DFT results

monoclinic Ni4AuN (space group C2/c, no. 15)
functional: r2SCAN meta-GGA
V/N: 11.1 Å^3/atom

tetragonal BaPdZnSn2 (space group P4/nmm, no. 129)
functional: r2SCAN meta-GGA
V/N: 25.0 Å^3/atom

cubic CaLaAuGa (space group F-43m, no. 216)
functional: DFT-LDA
V/N: 23.7 Å^3/atom

tetragonal AlB4N5 (space group I-4m2, no. 119), at a pressure of 7.5 GPa
functional: r2SCAN+D3(BJ)-ATM
V/N: 6.5 Å^3/atom

trigonal Ca2MgO3 (space group P-3m1, no. 164)
functional: r2SCAN meta-GGA
V/N: 12.3 Å^3/atom

monoclinic HfNbS4 (space group C2/m, no. 12)
functional: r2SCAN+rVV10
V/N: 20.8 Å^3/atom

BaGeN2 (space group P4/nmm)
functional: optB88-vdW
V/N: 16.2 Å^3/atom

tetragonal Y2S2Te (space group I4/mmm, no. 139)
functional: r2SCAN meta-GGA
V/N: 27.4 Å^3/atom

orthorhombic BaYAgSe3 (space group Cmcm, no. 63), (001) plane strained biaxially by -2%
functional: r2SCAN meta-GGA
V/N: 26.4 Å^3/atom
observed: unstrained BaYAgSe3 (Cmcm): volume = 26.36 Å³/atom (diffraction)

orthorhombic bromine nitrate (space group P212121, no. 19)
functional: r2SCAN+rVV10
V/N: 15.2 Å^3/atom

cubic Ni8Zn36Ga5 (space group P-43m, no. 215)
functional: r2SCAN meta-GGA
V/N: 13.6 Å^3/atom
observed: volume = 14.14 Å³/atom (diffraction)

orthorhombic Na5CaBr7 (space group Cmcm, no. 63)
functional: r2SCAN+rVV10
V/N: 26.5 Å^3/atom

La2NiPdP2 (space group P-6m2)
functional: r2SCAN meta-GGA
V/N: 20.2 Å^3/atom

tetragonal MgZn2O3 (space group I4/mmm, no. 139)
functional: LAK
V/N: 9.9 Å^3/atom

tetragonal Ga4SiGeSe2 (space group I-4, no. 82)
functional: HSE06 hybrid DFT
V/N: 23.7 Å^3/atom

tetragonal Tl2ZrI5Cl (space group I4mm, no. 107)
functional: r2SCAN+rVV10
V/N: 38.2 Å^3/atom

orthorhombic PtAsTe (space group Pmn21, no. 31)
functional: MACE-MPA-0 (machine-learned potential)
V/N: 22.5 Å^3/atom

CuFe5N4 (space group P-4m2)
functional: r2SCAN meta-GGA
V/N: 11.1 Å^3/atom

hexagonal NaGeAs (space group P63mc, no. 186)
functional: r2SCAN meta-GGA
V/N: 23.3 Å^3/atom

perovskite lanthanum indate
functional: r2SCAN meta-GGA
V/N: 14.1 Å^3/atom
observed: volume = 13.97 Å³/atom (295 K, diffraction)

MoGa2 (space group P6222), +1.5% biaxial strain in the (0001) plane
functional: r2SCAN meta-GGA
V/N: 18.3 Å^3/atom

orthorhombic In2GeO2N2 (space group Imma, no. 74)
functional: r2SCAN+rVV10
V/N: 12.2 Å^3/atom

PoSe2 (space group C2/m)
functional: r2SCAN+D3(BJ)
V/N: 29.3 Å^3/atom

monoclinic lithium chromate(V) (space group Pc, no. 7)
functional: r2SCAN+U
V/N: 10.4 Å^3/atom